{"compound": "hexagonal Co₄PrB", "space_group": "P6/mmm, No. 191", "method": "r²SCAN", "elastic constant C11 [GPa]": 238, "elastic constant C12 [GPa]": 114, "elastic constant C13 [GPa]": 97.1, "elastic constant C33 [GPa]": 282, "elastic constant C44 [GPa]": 70.5}
{"compound": "LiBaAs", "space_group": "P-6m2", "system": "Ba vacancy, in the growth that favours it most", "method": "r2SCAN+rVV10 with HSE06 band edges", "remark": "further charges may be stable", "formation energy ΔE_f with the Fermi level at the center of the bandgap [eV]": 2.43}
{"compound": "tetragonal SnCaTe₂", "space_group": "P4/mmm, No. 123", "method": "GGA-PBEsol", "lowest optical-branch frequency at the BZ center (negative for an imaginary mode) [1/cm]": 26.60}
{"compound": "hexagonal ZrSe₂ (zirconium diselenide)", "space_group": "P6̄m2, No. 187", "method": "rev-vdW-DF2", "density of electronic states g(E) within roughly 0.4 eV on either side of the Fermi level [states/eV per atom]": 0.335}
{"compound": "cubic AlRuBa₂O₆", "space_group": "Fm3̄m, No. 225", "system": "[110], [001] shear strain component = +1.5%", "method": "HSE", "remark": "not the ground state; without LO-TO splitting", "maximum zone-center phonon frequency (no LO-TO splitting) [1/cm]": 750}
{"compound": "tetragonal Ag₂Y₂Ca", "space_group": "P4/mbm, No. 127", "method": "r²SCAN", "remark": "elastically unstable", "elastic constant C11 [GPa]": 54.5, "elastic constant C12 [GPa]": 60.4, "elastic constant C13 [GPa]": 45.9, "elastic constant C33 [GPa]": 60.4, "elastic constant C44 [GPa]": 14.3, "elastic constant C66 [GPa]": 11.0}
{"compound": "rhombohedral CuHPO₄ (copper(II) hydrogen phosphate)", "space_group": "R3̄, No. 148", "measured": "volume 11.81 Å³/atom (183 K, diffraction)", "method": "r2SCAN+U", "volume [Å³ per atom]": 12}
{"compound": "Ca2CoPt4Ge3", "space_group": "P-4m2", "method": "r²SCAN", "crystal density [g cm⁻³]": 10.4}